* Zr2ZnSi2 (C2/m): r2SCAN reflectance (450 nm) 47 %, reflectance (550 nm) 50 %, reflectance (633 nm) 51 %, reflectance (650 nm) 51 %
* Cs2K2HgSb2 (R-3m), (11-20) slab, 12.2 Å slab: HSE06 theoretical smallest direct gap 1.134 eV
* LiAlTe2 (lithium aluminum telluride) (I-42d): PBEsol volume 29.5 Å³ per atom
* Hf2AuGa3 (Cm): r2SCAN elastic constant (C44) 82.3 GPa, elastic constant (C55) 58.5 GPa, elastic constant (C66) 72.8 GPa, elastic constant (C15) -6.3 GPa, elastic constant (C25) 7.9 GPa, elastic constant (C35) -6.3 GPa
* MgSnI4 (P-3m1): DD-r2SCANH with spin-orbit coupling theoretical band gap 3.20 eV
* Sr2Ag3In6 (P-62m): r2SCAN (remark: metallic, and in good metals electrons carry most of the heat) bulk over shear modulus 2.50, longitudinal sound speed 3.36 km/s, transverse sound speed 1.72 km/s, mean sound speed 1.92 km/s, Debye temperature 192 K, minimum lattice thermal conductivity 0.43 W/(m K)
* TlHg2Br5 (Cmcm): r2SCAN+rVV10 nearest neighbours (Hg–Br) 2.53 Å, nearest neighbours (Tl–Br) 3.10 Å
* Mg8Ag2Au (C2/m): r2SCAN field gradient Vzz (Ag) 2.80 ×10²¹ V/m², field gradient's asymmetry (Ag) 0.53
* Ba2Au6ZnSn (C2/m): r2SCAN (remark: metallic, and in good metals electrons carry most of the heat) bulk over shear modulus 3.87, longitudinal sound speed 2.78 km/s, transverse sound speed 1.22 km/s, mean sound speed 1.38 km/s, Debye temperature 138 K, minimum lattice thermal conductivity 0.33 W/(m K)
* Mn3CrTe4 (P-3m1): r2SCAN with spin–orbit coupling magnetic anisotropy constant -0.67 MJ/m³, magnetic anisotropy energy -0.20 meV per magnetic atom, spin magnetisation 0.06 T
* RbKNa2Br4 (P2/m): r2SCAN+rVV10 electron density of states mass 0.36 m_e, effective density of conduction states at 300 K 5.4e+18 per cm³, distance to the next conduction band 1.38 eV, hole mass 3.3 m_e, hole density of states mass 4.3 m_e, effective density of valence states at 300 K 2.2e+20 per cm³
* Si (silicon), tin–germanium defect pair (SnSi–GeSi): HSE06 binding energy (positive if they attract) (Fermi level at the valence band's top) 0.01 eV, binding energy (positive if they attract) (Fermi level at mid-gap) 0.01 eV, binding energy (positive if they attract) (Fermi level at the conduction band's bottom) 0.01 eV, binding energy (positive if they attract) (between neutral defects) 0.01 eV
* Bi4GeTe7 (P-3m1), bismuth vacancy (VBi), 2d position, fractional coordinates 1/3, 2/3, 0.15, growth conditions that best promote this defect: r2SCAN+rVV10 with HSE06 band edges formation energy with Fermi level at valence band top (charge +1) 1.00 eV, formation energy with Fermi level at valence band top (charge 0) 1.68 eV, formation energy with Fermi level at valence band top (charge -3) 1.74 eV
* amorphous Ge22S78: r2SCAN with HSE06's shift (remark: a learned potential made the glass; this method failed a lab check: Tauc gap, between like materials) theoretical Tauc gap 2.547 eV
* SrTiO3 (strontium titanate) (P4mm), samarium substituting for strontium (SmSr): r2SCAN with HSE06 band edges (remark: By its imaginary polar vibration the perfect crystal would distort at 0 K, and these numbers are for the undistorted form; 4f levels left out) transition level above valence band (+1/0) 3.36 eV, transition level below conduction band (+1/0) 0.00 eV
* Ba2Mg12Zn7 (P-6): r2SCAN density 3.56 g/cm³, energy above competing phases 40 meV/atom, cohesive energy 1.77 eV/atom, states at Fermi level 0.42 per eV per atom
* tetragonal barium molybdate, (001) slab: HSE06, as a correction to r2SCAN+rVV10 surface ionisation energy by HSE06 8.01 eV, surface electron affinity by HSE06 2.43 eV
* CrF2 (chromium(II) fluoride) (P21/c): r2SCAN volume 13.0 Å³ per atom; vs experiment: volume = 12.96 Å³/atom (diffraction)
* Nb2CTeSe (P3m1): r2SCAN+rVV10 reflectance (450 nm) 48 %, reflectance (550 nm) 41 %, reflectance (633 nm) 43 %, reflectance (650 nm) 42 %
* anatase TiO2 (I41/amd), interstitial Mo: r2SCAN with HSE06 band edges (remark: further charges may be stable) transition level above valence band (+4/+3) 2.72 eV, transition level below conduction band (+4/+3) 0.92 eV
* TiW(111) [bcc (111)]/NbPd3(101) interface: r2SCAN+rVV10 work of separation 5.18 J/m², shortest distance across 2.58 Å
* Ba(BrO3)2 (C2/c), at 300 K: r2SCAN cubic forces at classical thermal displacements percent of harmonic 16, four phonon percent of heat carrying phonons scattering 16, tunnelling percent of conductivity 19
* Th6Sb3AsP2 (C2/m): r2SCAN+rVV10 interband ε2 (3 eV) 11, interband ε2 (5 eV) 8.0
* Ca2MgO3 (P-3m1): PBEsol elastic Debye temperature 693.0 K